Simulation summary

VFe14Co (Cmmm) by r2SCAN meta-GGA => hull distance 10 meV/atom, cohesive energy (E_coh) 4.73 eV/atom, DOS at the Fermi level 0.55 per eV per atom, bare Sommerfeld coefficient 20.8 mJ/(mol K²), crystal density 7.92 g/cc
NiVBaP2 (I-4m2), (110) in-plane biaxial strain of +1.6% by PBEsol+DMFT => Sommerfeld coefficient γ 29.695 mJ/(mol K²)
HfMn2Al10 (Cmcm) by r2SCAN meta-GGA => hull distance 60 meV/atom, cohesive energy (E_coh) 3.97 eV/atom, DOS at the Fermi level 0.48 per eV per atom, bare Sommerfeld coefficient 14.6 mJ/(mol K²), crystal density 4.65 g/cc, spin-orbit-corrected formation energy per atom -0.217 eV/atom
Co4Ir (C2/m) by PBEsol+DMFT => Sommerfeld coefficient γ 50.60 mJ/(mol K²)
Ru5MnSi4 (P4/mmm) by r2SCAN meta-GGA => hull distance 36 meV/atom, cohesive energy (E_coh) 5.93 eV/atom, DOS at the Fermi level 0.28 per eV per atom, bare Sommerfeld coefficient 6.7 mJ/(mol K²), crystal density 8.87 g/cc
zinc-blende gallium arsenide (GaAs) (F-43m) by PET-OMAD-S (machine-learned potential) => directionally averaged linear coefficient of thermal expansion (CTE) at room temperature 6.289 10⁻⁶/K, thermodynamic Grüneisen parameter γ_th at room temperature 0.703, isobaric heat capacity C_p at room temperature 46.86 J/(mol K), 298.15 K entropy 67.66 J/(mol K); vs lab value: linear thermal expansion coefficient 5.9 10⁻⁶/K (zincblende, 300 K), Grüneisen parameter 0.75 (high-temperature value, thermal expansion), heat capacity 50.6 J/(mol K) (zincblende, 300 K), standard entropy 64.2 J/(mol K) (zincblende, 298.15 K)
Nb6Mg3O11 (P-3m1) by r2SCAN meta-GGA => average atomic volume at room temperature 11.93 Å3/atom, ρ(300 K) 5.61 g/cc, static bulk modulus B_0 197 GPa, bulk modulus (0 K) 192 GPa, bulk modulus (300 K) 191 GPa, isobaric heat capacity at room temperature 384 J/(mol K); vs lab value: volume 11.80 Å³/atom (diffraction)
vanadium digermanide (VGe2) (I4/mmm) by r2SCAN meta-GGA => 298.15 K entropy 87.60 J/(mol K)
a-Ge0.31Se0.33S0.36 by r2SCAN+rVV10 (remark: a learned potential made the glass) => vibrational entropy (300 K) 4.17 k_B per atom, zero point energy E_ZP 36.4 meV/atom
fcc ruthenium monohydride (1 1 0) surface (RuH), t_film = 5.6 Å by PBEsol+DMFT => Sommerfeld coefficient γ 4.440 mJ/(mol K²)
Y4GeBiSe2 (P2/m) by r2SCAN+rVV10 => hull distance 58 meV/atom, cohesive energy (E_coh) 5.28 eV/atom, DOS at the Fermi level 0.25 per eV per atom, bare Sommerfeld coefficient 4.64 mJ/(mol K²), crystal density 6.32 g/cc, spin-orbit-corrected formation energy per atom -1.605 eV/atom
RbVP2S7 (C2) by r2SCAN+rVV10 => phonon contribution to the entropy (T = 50 K) 46 J/(mol K), phonon contribution to the entropy (T = 100 K) 116 J/(mol K), phonon contribution to the entropy (T = 200 K) 232 J/(mol K), phonon contribution to the entropy (T = 298 K) 320 J/(mol K), phonon contribution to the entropy (T = 600 K) 496 J/(mol K), phonon contribution to the entropy (T = 1000 K) 632 J/(mol K)
MnAlTe4 (P2/m) by r2SCAN+rVV10 => hull distance 82 meV/atom, cohesive energy (E_coh) 3.22 eV/atom, DOS at the Fermi level 0.41 per eV per atom, bare Sommerfeld coefficient 5.88 mJ/(mol K²), crystal density 6.00 g/cc, spin-orbit-corrected formation energy per atom -0.351 eV/atom
Ni2CoPt6Mg3 (C2/m) by PBEsol+DMFT => Sommerfeld coefficient γ 93.79 mJ/(mol K²)
Y13Al2 (P-1) by r2SCAN meta-GGA => hull distance 103 meV/atom, cohesive energy (E_coh) 4.08 eV/atom, DOS at the Fermi level 0.91 per eV per atom, bare Sommerfeld coefficient 32.4 mJ/(mol K²), crystal density 4.33 g/cc
GaTi5Sb2 (I4/mcm) by PBEsol+DMFT at 600 K with a fixed double counting => magnetic-ion contribution to the states at the poorer edge of the DMFT gap (0 if there is no gap or a wide band sets it) 0.00 %, electronic heat capacity coefficient by DMFT 16.16 mJ/(mol K²)
Ba2Au3InBi4 (P-4m2) by r2SCAN+rVV10 => hull distance 83 meV/atom, cohesive energy (E_coh) 3.39 eV/atom, DOS at the Fermi level 0.29 per eV per atom, bare Sommerfeld coefficient 7.0 mJ/(mol K²), crystal density 10.13 g/cc, spin-orbit-corrected formation energy per atom -0.496 eV/atom
CoRuMoNb (F-43m) by PBEsol+DMFT => Sommerfeld coefficient γ 18.776 mJ/(mol K²)
Cu9In4 co-doped with Ni (18 of 36 Cu sites) and Sb (5 of 16 In sites) by r2SCAN meta-GGA (remark: it fails the test of stability) => relative volume of formation -14.45 %, formation energy (E_form) -0.0723 eV/atom, energy relative to competing phases 0.0708 eV/atom
Ag12Sr (I4/mmm) by r2SCAN meta-GGA => hull distance 20 meV/atom, cohesive energy (E_coh) 2.85 eV/atom, DOS at the Fermi level 0.30 per eV per atom, bare Sommerfeld coefficient 9.1 mJ/(mol K²), crystal density 9.11 g/cc
Cr5N6 (P63/mcm) by r2SCAN meta-GGA => hull distance 211 meV/atom, cohesive energy (E_coh) 4.77 eV/atom, DOS at the Fermi level 0.01 per eV per atom, bare Sommerfeld coefficient 0.2 mJ/(mol K²), crystal density 5.96 g/cc
Ti2GeSi3 (Pmmn) by r2SCAN+DMFT at 600 K with a fixed double counting => magnetic-ion contribution to the states at the poorer edge of the DMFT gap (0 if there is no gap or a wide band sets it) 0.00 %, electronic heat capacity coefficient by DMFT 3.0 mJ/(mol K²)
AlAuLa2 (P21/m) by r2SCAN meta-GGA => hull distance 67 meV/atom, cohesive energy (E_coh) 4.34 eV/atom, DOS at the Fermi level 0.66 per eV per atom, bare Sommerfeld coefficient 6.24 mJ/(mol K²), crystal density 7.29 g/cc, spin-orbit-corrected formation energy per atom -0.638 eV/atom
Ti3TaGa2N2 (P3m1) by PBEsol+DMFT at 600 K with a fixed double counting => magnetic-ion contribution to the states at the poorer edge of the DMFT gap (0 if there is no gap or a wide band sets it) 0.00 %, electronic heat capacity coefficient by DMFT 9.28 mJ/(mol K²)